{"compound": "AuAg", "space_group": "R-3m", "system": "neutral Au-on-Ag antisite, 32-atom cell", "method": "PBE", "mean outward relaxation of the nearest neighbours around the defect [Å]": 0.003, "largest displacement of a host atom [Å]": 0.009}
{"compound": "Ba2TiReO6", "space_group": "Pmma, No. 51", "method": "r2SCAN+U", "ΔHf [eV per atom]": -2.91}
{"compound": "double perovskite BYNO", "method": "r2SCAN", "ρ [g/cm3]": 6.06, "signed distance to the hull of all other phases (positive above) [meV per atom]": -68, "cohesion energy [eV per atom]": 6.56, "experiment": "density = 6.11 g/cm³"}
{"compound": "SnSi5C6", "space_group": "Cm, No. 8", "method": "PBEsol", "arithmetic mean of the Voigt and Reuss shear moduli [GPa]": 159.0, "modulus of elasticity (Hill average) [GPa]": 378.6, "Poisson's ratio (Hill)": 0.190, "empirical Vickers hardness estimate [GPa]": 24.01}
{"compound": "ScTiN2", "space_group": "P4/mmm, No. 123", "system": "superlattice with 1/1 periodicity", "method": "PBEsol", "density of electronic states g(E) within roughly 0.4 eV on either side of the Fermi level [states/eV per atom]": 0.278, "ħω_p (directional average) [eV]": 6.015, "basal-plane Drude plasma energy ħω_p [eV]": 5.927, "Drude ħω_p (c-axis component) [eV]": 6.188, "orientation-averaged ρλ product [10⁻¹⁶ Ω m²]": 9.730, "bulk resistivity × MFP, basal plane [10⁻¹⁶ Ω m²]": 9.883}
{"compound": "ErPt(0 0 1) slab", "space_group": "Pnma, No. 62", "method": "r2SCAN", "surface energy per unit area [J m-2]": 1.36}
{"compound": "Fe2PdCuSb2", "space_group": "Pmma", "method": "r2SCAN", "net magnetic moment μ [Bohr magnetons per atom]": 0.90}
{"compound": "ScIr3H", "space_group": "Pm-3m, No. 221", "method": "r2SCAN", "shear modulus [GPa]": 146, "modulus of elasticity [GPa]": 370}
{"compound": "vanadium(II) chloride", "space_group": "Fm-3m, No. 225", "method": "r2SCAN", "net magnetic moment μ [Bohr magnetons per atom]": 1.00}
{"compound": "HgZnSeTe", "space_group": "P3m1, No. 156", "method": "r2SCAN", "theoretical E_gap (HOMO-LUMO) [eV]": 0.130}
{"compound": "uranyl metaborate", "space_group": "Cm, No. 8", "method": "r2SCAN+rVV10", "volume per atom [Å^3/atom]": 12.9, "experiment": "UB2O6 (C2): volume = 12.88 Å³/atom (296 K, diffraction)"}
{"compound": "BaPd2P4", "space_group": "I4/mmm, No. 139", "method": "r2SCAN", "ρ [g/cm3]": 5.64, "signed distance to the hull of all other phases (positive above) [meV per atom]": 19, "cohesion energy [eV per atom]": 4.16, "density of states at the Fermi energy [per eV per atom]": 0.24}
{"compound": "ThPtSi", "space_group": "P63mc", "method": "r2SCAN", "ρ [g/cm3]": 11.82, "cohesion energy [eV per atom]": 6.68, "density of states at the Fermi energy [per eV per atom]": 0.452}
{"compound": "TiReP", "space_group": "Pnma, No. 62", "system": "spin polarisation off", "method": "r2SCAN", "incompressibility [GPa]": 238}
{"compound": "half-Heusler hafnium nickel tin", "space_group": "F-43m, No. 216", "system": "(001) plane strained biaxially by +3.6%", "method": "PBEsol", "ρ [g/cm3]": 10.22, "⟨dNN⟩ [Å]": 2.660, "min. Ni–1NN distance [Å]": 2.660, "maximum first-shell Ni–neighbour separation r_max [Å]": 2.660, "lattice strain Δd/d0 of the (001) planes [%]": -1.892, "experiment": "unstrained HfNiSn (AgAsMg type, F-43m): density = 10.5 g/cm³ (powder, X-ray density)"}
{"compound": "CsBiInF7", "space_group": "Amm2, No. 38", "method": "HSE06", "theoretical VBM–CBM gap [eV]": 5.32}
{"compound": "CsTlHfO3", "space_group": "Cmcm, No. 63", "method": "HSE06", "theoretical VBM–CBM gap [eV]": 4.07}
{"compound": "zinc-blende InP", "space_group": "F-43m", "system": "-1.5% biaxial strain in the (001) plane", "method": "GW (G0W0@PBE)", "theoretical VBM–CBM gap [eV]": 1.20, "experiment": "unstrained InP (sphalerite, F-43m): band gap = 1.3 eV"}
{"compound": "alpha-lead(II) oxide", "system": "free-standing 2D crystal, 1-layer slab", "method": "vdW-DF-C09", "energy of cleavage [J m-2]": 0.44}
{"compound": "AuBiAs6P8", "space_group": "Pnma, No. 62", "method": "r2SCAN", "ρ [g/cm3]": 4.65, "signed distance to the hull of all other phases (positive above) [meV per atom]": 15, "cohesion energy [eV per atom]": 3.15}
{"compound": "IrO2", "space_group": "P42/mnm", "method": "r2SCAN", "density of electronic states g(E) within roughly 0.2 eV on either side of the Fermi level [states/eV per atom]": 0.491}
{"compound": "Tl(IO3)3", "space_group": "R-3", "method": "r2SCAN, of the electrons alone, at long wavelengths", "linear birefringence": 0.197, "index of refraction": 2.083}
{"compound": "Ti4NbN5", "space_group": "I4/m, No. 87", "method": "r2SCAN with the coupling to phonons", "Sommerfeld constant γ from r2SCAN [mJ/(mol K²)]": 15.77}
{"compound": "TlCaI3(1 3 0) slab", "space_group": "Cmcm, No. 63", "method": "r2SCAN+rVV10", "remark": "perhaps lowered by a distortion", "surface energy per unit area [J m-2]": 0.02}